Computed values

orthorhombic RbKAuP (#40) by r²SCAN → wavenumber of the lowest-lying optical phonon at the Brillouin zone centre (negative if imaginary) 45.31 cm⁻¹
orthorhombic TaRuPtPd (#47) by r²SCAN (remark: doubtful: differences from other cells or methods may come from unequal k-meshes, smearings or other settings) → wavenumber of the lowest-lying optical phonon at the Brillouin zone centre (negative if imaginary) 96.46 cm⁻¹
trigonal V₂CuCS₂ (#156) by PET-OMAD-S (machine-learned potential) → wavenumber of the lowest-lying optical phonon at the Brillouin zone centre (negative if imaginary) 85.51 cm⁻¹
cubic inverse perovskite Ca₃GeO, +0.75% uniaxial strain along [001] by HSE → wavenumber of the lowest-lying optical phonon at the Brillouin zone centre (negative if imaginary) 103.7 cm⁻¹
monoclinic CaGe₃S₄ (#6), -2.4% biaxial strain in the (010) plane by rVV10 → wavenumber of the lowest-lying optical phonon at the Brillouin zone centre (negative if imaginary) 27.52 cm⁻¹
orthorhombic AlBNP (#25), -3% biaxial strain in the (010) plane by GGA-PBEsol → wavenumber of the lowest-lying optical phonon at the Brillouin zone centre (negative if imaginary) 266.4 cm⁻¹
tetragonal HgHf₂Ti (#123) by HSE → wavenumber of the lowest-lying optical phonon at the Brillouin zone centre (negative if imaginary) 72.06 cm⁻¹
rhombohedral Al₇P₄As₂Sb (#160) by r²SCAN → wavenumber of the lowest-lying optical phonon at the Brillouin zone centre (negative if imaginary) 44.07 cm⁻¹, isotropic average of the lattice thermal conductivity tensor at room temperature 36.03 W/m-K, lattice contribution to the thermal conductivity normal to the c axis at room temperature 46.02 W/m-K, average lattice thermal conductivity of the isotopically pure crystal at room temperature 36.29 W/m-K
tetragonal BaAg₂O₂ (#141) by Hartree-Fock → wavenumber of the lowest-lying optical phonon at the Brillouin zone centre (negative if imaginary) -75.00 cm⁻¹
wolframite-type MgMoO₄, -3.6% biaxial strain in the (001) plane by GGA-PBEsol → wavenumber of the lowest-lying optical phonon at the Brillouin zone centre (negative if imaginary) 108.7 cm⁻¹, relative permittivity εr (electronic contribution, averaged over directions) 5.072, isotropically averaged refractive index n(λ → ∞) 2.252 [experiment: unstrained MgMoO4 (C2/m): refractive index = 1.83 (powder, at 589 nm, middle principal value, grain immersion in white light)]
orthorhombic Cs₃Au₂Br (#71) by LDA → wavenumber of the lowest-lying optical phonon at the Brillouin zone centre (negative if imaginary) 23.61 cm⁻¹
cubic Ba₂LuPO₆ (#225), +1.6% biaxial strain in the (001) plane by PET-MAD-S 1.6 (machine-learned potential) → wavenumber of the lowest-lying optical phonon at the Brillouin zone centre (negative if imaginary) 140.3 cm⁻¹
rhombohedral AgCuCl₆ (#148) by SevenNet-l3i5 (machine-learned potential) (remark: doubtful: it relaxed to a cell whose proportions differ from the given one's by over 8%) → wavenumber of the lowest-lying optical phonon at the Brillouin zone centre (negative if imaginary) -76.60 cm⁻¹
trigonal Ta₂WSi₂C₅ (#156) by PET-OMat-S (machine-learned potential) → wavenumber of the lowest-lying optical phonon at the Brillouin zone centre (negative if imaginary) 22.34 cm⁻¹
cubic NbRuP (#216) by GGA-PBEsol → wavenumber of the lowest-lying optical phonon at the Brillouin zone centre (negative if imaginary) 247.5 cm⁻¹
rhombohedral Cd₄HgS₅ (#160), at 8 GPa by PET-OMat-S (machine-learned potential) → wavenumber of the lowest-lying optical phonon at the Brillouin zone centre (negative if imaginary) 16.35 cm⁻¹